Computed values

vdW-DF3-opt2 gives RuTa₂CsTe₃ [P2₁/m] a formation energy from the elements of -0.54 eV/atom.

DD-RSH-CAM gives C on Ga's site in zinc-blende GaAs [F-43m] a FWHM at 300 K of the luminescence from hole capture by a centre of charge 0 of 0.25 eV.

HSE06 with spin–orbit coupling predicts that valence-band holes in ZnCd₄S₅ [R3m] has a Seebeck coefficient (1e+18 cm⁻³ doping, 900 K) of 723 μV K⁻¹, a Seebeck coefficient (1e+19 cm⁻³ doping, 900 K) of 525 μV K⁻¹, a Seebeck coefficient (1e+20 cm⁻³ doping, 900 K) of 331 μV K⁻¹ and a Seebeck coefficient (1e+21 cm⁻³ doping, 900 K) of 159 μV K⁻¹.

GGA-PBEsol gives Cd₃MgS₂Se₂ [Pm] (remark: doubtful) a total (electronic + ionic) dielectric constant of 9.4.

vdW-DF3-opt2 gives fct PtFe a V/N of 13.6 Å^3/atom. As measured, it has a volume of 13.70 Å³/atom (diffraction).

r2SCAN+U predicts that CaMnB₂O₆ [R3̄] has a magnetic moment of 0.00 μB/atom.

r2SCAN+rVV10 shifted to the HSE06 gap predicts that C₂₃H₃₂O₆ [P1] has a long-wavelength refractive index of 1.66, a clamped-ion dielectric permittivity ε(∞) of 2.75, an index of refraction at 589 nm of 1.68, a long-wavelength Δn of 0.195, a birefringence at 589 nm of 0.221 and a reciprocal dispersive power of 40.

r2SCAN+rVV10 predicts that AuBaLiS₂ [P2/c] has an E above hull of 35 meV/atom, a cohesive energy (E_coh) of 4.20 eV/atom, a density of 5.57 g cm⁻³ and an energy of formation including the spin-orbit interaction of -1.436 eV/atom.

r²SCAN predicts that Tl₂KF₈ [C2/m] has a number of 2p electrons per fluorine atom in filled states of 5.5 and an occupied F 2p band center relative to the valence band maximum of -1.35 eV.

r²SCAN gives Cu7Zn2Al [Cmmm] (spin-orbit: if heavy) a r2SCAN square-wire resistivity ρ (w = 8 nm, T = 300 K, any SOC correction included) of 12.2 μΩ-cm.

MS2 gives B20 CoSi [P213] (remark: doubtful: it includes the strain energy of another functional's geometry) a formation energy from the elements of -0.46 eV/atom. In the lab, it shows a formation enthalpy of -100 kJ/mol (298 K).

r2SCAN+rVV10 with HSE06 band edges predicts that InSb(110) on top of La₂Zr₂O₇(110) has a hole barrier from InSb into La₂Zr₂O₇ of 3.35 eV and an electron barrier from La₂Zr₂O₇ into InSb of -2.11 eV.

GGA-PBEsol gives Zn₂Cu₄SiGeS₈ [C2] (+2% uniaxial strain along [010]) a V/N of 18.0 Å^3/atom.

r²SCAN predicts that Li2RuF6 [P42/mnm] (at 300 K) has a third-order force as a percentage of the second-order force for classical thermal displacements of 19, a percentage share of four-phonon interactions in the scattering of heat-conducting phonons of 12 and a coherence contribution to lattice thermal conductivity in percent of 12.

r2SCAN+rVV10 with HSE06 band edges gives an As interstitial in Ga₃InAs₄ [P4̄3m] (in the growth that favours it most) a defect formation energy at the valence band maximum (q = +3) of 3.18 eV, a defect formation energy at the valence band maximum (q = +2) of 3.14 eV, a defect formation energy at the valence band maximum (q = +1) of 2.18 eV, a defect formation energy at the valence band maximum (q = 0) of 3.18 eV and a defect formation energy at the valence band maximum (q = -1) of 4.20 eV.

r²SCAN predicts that V2AlSb3 [P-4m2] has a number of 3d electrons per vanadium atom in filled states of 4.1, an occupied V 3d band center relative to the Fermi level of -1.60 eV, a number of 3p electrons per aluminum atom in filled states of 2.2, a number of 5s electrons per antimony atom in filled states of 1.6, an occupied Sb 5s band center relative to the Fermi level of -9.85 eV and a number of 5p electrons per antimony atom in filled states of 3.4.

dielectric-dependent PBE0 gives an a-Zr₀.₈La₀.₂O₁.₆₃N₀.₁₈ gate dielectric on GaN (remark: a learned potential made the glass) a calculated band-gap energy of the gate insulator of 4.618 eV.

HSE06 with spin–orbit coupling predicts that n-type carriers in AlScBi₂O₆ [P2₁/c] has a peak relaxation-time-normalized power factor at 300 K of 17 ×10¹⁰ W/(m K² s), a peak relaxation-time-normalized power factor at 600 K of 36 ×10¹⁰ W/(m K² s) and a peak relaxation-time-normalized power factor at 900 K of 46 ×10¹⁰ W/(m K² s).

r2SCAN with spin–orbit coupling gives n-type carriers in HoSe₂ [P4/nmm] (remark: The undoped crystal's own electrons and holes change the coefficient by 10 μV/K or more up to 10²¹ per cm³ at 300 K, up to 10²¹ at 600 K and up to 10²¹ at 900 K, and the second set's often at heavier doping and lower temperature too. Those values, of which some even have their sign reversed, hang on the overlap, and on giving electrons and holes the same relaxation time. r2SCAN can close a real gap) a Seebeck coefficient (1e+18 cm⁻³ doping, 300 K) of 0 μV K⁻¹, a Seebeck coefficient (1e+19 cm⁻³ doping, 300 K) of 0 μV K⁻¹, a Seebeck coefficient (1e+20 cm⁻³ doping, 300 K) of 0 μV K⁻¹ and a Seebeck coefficient (1e+21 cm⁻³ doping, 300 K) of 2 μV K⁻¹.

r²SCAN gives Al₆MgO₁₀ [Cm] a V/N of 9.3 Å^3/atom.

r²SCAN predicts that SrBe2As2 [P-3m1] has a V/N of 19.1 Å^3/atom.

LDA predicts that yttrium iron garnet (Fe₅Y₃O₁₂) has a Fe spin moment of 3.20 Bohr magnetons. Measurements on it find an ordered moment of 3.75 μB (garnet, for Fe, octahedral (a) site, polarized neutron diffraction).

r2SCAN+U gives Tl2NiPu3O12 [P-1] an absolute value of the spin moment μS at the Ni site (SOC included) of 1.63 Bohr magnetons and a net spin moment with SOC of 5.82 μB per formula unit.

r2SCAN+rVV10 gives AgPI₃ [P1̄] a distance between nearest phosphorus atoms of 2.25 Å, a P–I nearest-neighbor distance of 2.46 Å and an Ag–I nearest-neighbor distance of 2.81 Å.